When LaSb$_{2}$O$_{4}$Cl in P4/mmm is calculated with PET-OMat-S+D3(BJ) (machine-learned potential), the K$_{0}$ is 72 GPa.
When Eu$_{\mathrm{K}}$ in K$_{2}$Sn(NH$_{2}$)$_{6}$ in R$\bar{3}$ (in equilibrium with the phases into which the crystal would decompose) is calculated with r2SCAN with HSE06 band edges (remark: further charges may be stable), the E$_{f}$(q = +2, E$_{F}$ = E$_{VBM}$) is -3.20 eV, the E$_{f}$(q = +1, E$_{F}$ = E$_{VBM}$) is -2.30 eV and the E$_{f}$(q = 0, E$_{F}$ = E$_{VBM}$) is 1.37 eV.
When Ca$_{4}$Au$_{3}$In in Pmmm is calculated with r2SCAN meta-GGA, the modulus of rigidity (G) is 23.5 GPa, the Young's modulus is 61.1 GPa, the ν is 0.30, the calculated density is 7.31 g cm⁻³, the K is 50.7 GPa and the universal anisotropy index A^U is 0.33.
We ran r2SCAN+rVV10 on Rb$_{2}$PtSe$_{2}$ in Immm (at 600 K) and found that its median velocity of phonons carrying heat along the worst-conducting direction is 1.1 km s⁻¹ and its median lifetime of phonons carrying heat along the worst-conducting direction is 6.2 ps.
We ran r2SCAN meta-GGA on MgAsPN4 in Cc (remark: without LO-TO splitting) and found that its maximum zone-center phonon frequency (no LO-TO splitting) is 1091 cm^-1.
When AuGe$_{2}$SiP$_{4}$ in Fmm2 is calculated with DFT (PBEsol), the mean atomic volume is 20 Å^3/atom.
We ran r2SCAN meta-GGA on ScZrZn$_{3}$ in Cmcm and found that its computed energy gap is 0.0 eV.
When MnCoGe in P-62m is calculated with r2SCAN meta-GGA, the saturation magnetisation μ_0M_s is 1.26 T and the P(E$_{F}$) is 0.0 %. When MnCoGe (orthorhombic TiNiSi-type, Pnma) is measured, the saturation moment per atom is 1.287 μB (literature measurement).
We ran r2SCAN meta-GGA on ScMg$_{4}$Hf in P4/mmm and found that its K$_{0}$ is 53 GPa.
When Sr2Pd4SnGe3 in P-4m2 is calculated with r2SCAN meta-GGA, the Sr 4d projected DOS at the Fermi level (states/eV per Sr atom) is 0.42, the Pd 4d projected DOS at the Fermi level (states/eV per Pd atom) is 0.28, the Sn 5s projected DOS at the Fermi level (states/eV per Sn atom) is 0.057, the Sn 5p projected DOS at the Fermi level (states/eV per Sn atom) is 0.42, the Ge 4s projected DOS at the Fermi level (states/eV per Ge atom) is 0.046 and the Ge 4p projected DOS at the Fermi level (states/eV per Ge atom) is 0.56.
We ran G₀W₀@r2SCAN (with r2SCAN's spin-orbit coupling added) on Mg$_{2}$HgTe$_{3}$ in Cc and found that its computed lowest direct energy gap at the G0W0 level including spin–orbit interaction is 2.27 eV and its computed ΔE$_{g}$ (direct minus fundamental, SOC-corrected G0W0) is 0.00 eV.
When the La$_{4}$CoSnBi (001) surface in Cmcm (top layer La$_{2}$CoSnBi, then 2 La) is calculated with r2SCAN meta-GGA, the work function φ is 3.8 eV.
When Pt$_{6}$CuAl$_{5}$ in Immm is calculated with r2SCAN meta-GGA, the average Bader charge of Pt is -1.82 e, the average Bader charge of Cu is 0.16 e and the average Bader charge of Al is 2.15 e.
When ilmenite-type CuVO$_{3}$ in R$\bar{3}$ is calculated with r2SCAN meta-GGA, the average on-site IFC (Cu) is 86 N/m, the average on-site IFC (V) is 429 N/m and the average on-site IFC (O) is 204 N/m.
When CaInSnBi in Pmmm is calculated with r2SCAN+rVV10, the magnitude of e²qQ/h at the In site is 117 MHz, the max. NQR freq. (In) is 19.1 MHz, the main component V$_{zz}$ of the EFG tensor at Sn is 14.5 ×10²¹ V/m², the asymmetry parameter of the electric field gradient at Sn is 0.99, the main component V$_{zz}$ of the EFG tensor at Bi is 55.0 ×10²¹ V/m² and the asymmetry parameter of the electric field gradient at Bi is 0.33.
When ThAu$_{2}$ in P6/mmm is calculated with PBEsol + SOC, the plasma frequency is 4.5 eV, the v$_{F}$,rms is 0.57 ×10⁶ m/s, the density of states at the Fermi level for both spins is 0.51 per eV per atom, the electron–phonon coupling constant λ is 0.37, the λ$_{tr}$ is 0.37 and the energy below which phonons contribute 50% of the transport coupling constant λ$_{tr}$ is 9.3 meV.